r2SCAN+U gives MnPO4 (manganese(III) orthophosphate) (space group P-1, #2) a ΔHf of -2.30 eV/atom.
DFT-LDA predicts that NaNO2 (sodium nitrite) (space group Imm2, #44) has a ΔHf of -1.13 eV/atom. As measured, it has a formation enthalpy of -358.65 kJ/mol (298 K).
r2SCAN meta-GGA predicts that La3Cu4Si4 (space group Immm, #71) has a ΔHf of -0.65 eV/atom.
PET-OMat-S (machine-learned potential) gives ordered Hf2Ge0.5Si0.5 (space group P4/mcc, #124) a ΔHf of -0.69 eV/atom.
MS2 predicts that Nb5Ga3 (space group I4/mcm) has a ΔHf of -0.41 eV/atom. Experimentally, it has a formation enthalpy of -212 kJ/mol (powder, high-temperature direct synthesis calorimetry).
HSEsol predicts that CaCd3Zn8Te12 (space group P1, #1) has a ΔHf of -0.63 eV/atom.
HSE06 hybrid DFT predicts that Sr2BiCl (space group R-3m, #166) has a ΔHf of -1.57 eV/atom.
HSE06 hybrid DFT predicts that GaAl3N3P (space group P3m1, #156) (remark: doubtful: it includes the strain energy of another functional's geometry) has a ΔHf of -0.85 eV/atom.
rev-vdW-DF2 gives AgCuCdSnSe4 (space group I-4, #82) (remark: doubtful: it includes the strain energy of another functional's geometry) a ΔHf of -0.31 eV/atom.
r2SCAN meta-GGA predicts that NiAs-type vanadium(II) sulfide (no spin) has a ΔHf of -1.01 eV/atom. In experiments on VS (B8, P63/mmc), the formation enthalpy is -188 kJ/mol (298 K).
r2SCAN meta-GGA predicts that MnFeCo2 (space group P4/mmm, #123) has a ΔHf of -0.20 eV/atom.
DFT (PBEsol) gives IrRhAl4 (space group C2/m) a ΔHf of -0.76 eV/atom.
DFT (PBEsol) gives Cs2ZnCl3F2 (space group Amm2, #38) a ΔHf of -1.78 eV/atom.
r2SCAN+rVV10 predicts that CsHg2InCl8 (space group P-1, #2) has a ΔHf of -1.28 eV/atom.
r2SCAN+rVV10 gives Sr2Ge2Bi (space group Cmmm, #65) a ΔHf of -0.72 eV/atom.
r2SCAN meta-GGA gives Pt4SeS3 (space group P-4m2) a ΔHf of -0.49 eV/atom.
r2SCAN meta-GGA gives WNi9Si2 (space group P4/mmm) a ΔHf of -0.27 eV/atom.
HSE06 hybrid DFT gives NaCl-type rubidium iodide a ΔHf of -1.65 eV/atom. When it is measured, the formation enthalpy is -330 kJ/mol, or -1.7 eV/atom (298 K, thermochemical table).
HSE06 hybrid DFT predicts that Cd6Zn (space group R-3, #148) has a ΔHf of 0.03 eV/atom.
mBEEF predicts that PSeO (space group I4/mmm, #139) has a ΔHf of 0.04 eV/atom.
r2SCAN meta-GGA predicts that BaSr2Pt7B2 (space group R-3m, #166) has a ΔHf of -0.79 eV/atom.
r2SCAN meta-GGA gives Sc4Mg (space group I4/m, #87) a ΔHf of 0.05 eV/atom.
HSE06 hybrid DFT predicts that MgGa2S2Se2 (space group P1) has a ΔHf of -0.98 eV/atom.
SevenNet-l3i5 (machine-learned potential) gives TaTi2S5Se (space group P3m1) (remark: doubtful: it includes the strain energy of another functional's geometry) a ΔHf of -1.09 eV/atom.
r2SCAN+rVV10 gives Y6PtTe2 (space group P-62m) a ΔHf of -1.02 eV/atom.
DFT (PBEsol) gives ordered IrBiSe0.5S0.5 (space group P21, #4) a ΔHf of -0.28 eV/atom.
MACE-MPA-0 (machine-learned potential) gives Hf2Zr2MnFe3 (space group P4mm, #99) (2 + 2 superlattice) a ΔHf of -0.23 eV/atom.
HSE06 hybrid DFT gives KTlHg2Sb2 (space group P-3m1, #164) a ΔHf of -0.21 eV/atom.
r2SCAN meta-GGA predicts that TiAs (space group P63/mmc) has a ΔHf of -1.06 eV/atom.
r2SCAN meta-GGA gives Ag3Sn (space group I4/mmm) a ΔHf of 0.04 eV/atom. In experiments on Ag3Sn (ε, Pmmn), the formation enthalpy is -16.7 kJ/mol (298 K, nominal composition Ag0.744Sn0.256, tin solution calorimetry).
PET-OMAD-S (machine-learned potential) predicts that Cu3NbSe3Te (space group R3m, #160) has a ΔHf of -0.42 eV/atom.
r2SCAN meta-GGA predicts that LiMgAl2 (space group F-43m) has a ΔHf of -0.01 eV/atom.